First-principles data

hybrid DFT (HSE06) run on Zr3N2 [R-3m], at 1.5 GPa finished: volume = 14.3 Å³ per atom
DFT (PBEsol) run on MgHfTe2 [P63/mmc] finished: volume = 24.3 Å³ per atom
DFT (r2SCAN) run on Pt2 Si1 Zr1 [Cmcm, orthorhombic] finished: volume = 16.1 Å³ per atom
DFT (r2SCAN) run on Au3 Gd1 O6 [P-1, triclinic] finished: volume = 13.7 Å³ per atom
hybrid DFT (HSE06) run on Ba1 Cu2 Se4 Si1 [I222, orthorhombic], -0.8% uniaxial deformation along [100] finished: volume = 25.4 Å³ per atom
r2SCAN+rVV10 run on Mo1 Sb1 Ta1 [P4/nmm, tetragonal] finished: volume = 19.8 Å³ per atom
r2SCAN+rVV10 run on LiGaP4O12 [Pbcn] finished: volume = 12.7 Å³ per atom
DFT (r2SCAN) run on vanadium dioxide(M1) finished: volume = 9.7 Å³ per atom [experimental value: volume 9.84 Å³/atom (diffraction)]
MACE-MPA-0 (machine-learned potential) run on Ba2Lu2O5 [P4/mmm], at 8 GPa finished: volume = 16.3 Å³ per atom
DFT (r2SCAN) run on Au1 Ba2 Ca1 Sr1 [P4/mmm, tetragonal] finished: volume = 51.3 Å³ per atom
DFT (r2SCAN) run on Zr2Ni3Al5 [R3m] finished: volume = 14.7 Å³ per atom
r2SCAN+rVV10 run on Ag1 Ce1 Cs1 Se3 [P2_1/m, monoclinic] finished: volume = 31.6 Å³ per atom
DFT (r2SCAN) run on La3FeIn3Ge2 [P-62m] finished: volume = 24.8 Å³ per atom
revPBE run on sodium sulfate-V finished: volume = 14.0 Å³ per atom [experimental value: volume 12.67 Å³/atom (diffraction)]
r2SCAN+U run on RbNa2FeO3 [Pnma] finished: volume = 15.2 Å³ per atom
r2SCAN+U run on TlCa5Co2(SeO3)8 [P2/c] finished: volume = 16.4 Å³ per atom
DFT (r2SCAN) run on Ca1 Ge3 Mg4 [P4/mmm, tetragonal] finished: volume = 21.9 Å³ per atom
DFT (r2SCAN) run on La1 Pd2 Sn2 [P4/nmm, tetragonal] finished: volume = 22.8 Å³ per atom
PET-OMAD-S (machine-learned potential) run on S1 Se1 Sr3 Te1 [C2/m, monoclinic] finished: volume = 30.7 Å³ per atom
DFT (r2SCAN) run on Cu1 Pd4 Sb1 [C2/m, monoclinic] finished: volume = 15.3 Å³ per atom
HSEsol+SOC run on Ag1 Pt1 [P4/nmm, tetragonal], superlattice with 4/4 periodicity finished: volume = 15.7 Å³ per atom
r2SCAN+U run on Co4 Mg1 O8 [C2/m, monoclinic] finished: volume = 10.1 Å³ per atom
SevenNet-l3i5 (machine-learned potential) run on C1 Li1 Ni3 [Pm-3m, cubic] finished: volume = 10.6 Å³ per atom
HSEsol run on Mo4Al3 [P6/mmm] finished: volume = 14.4 Å³ per atom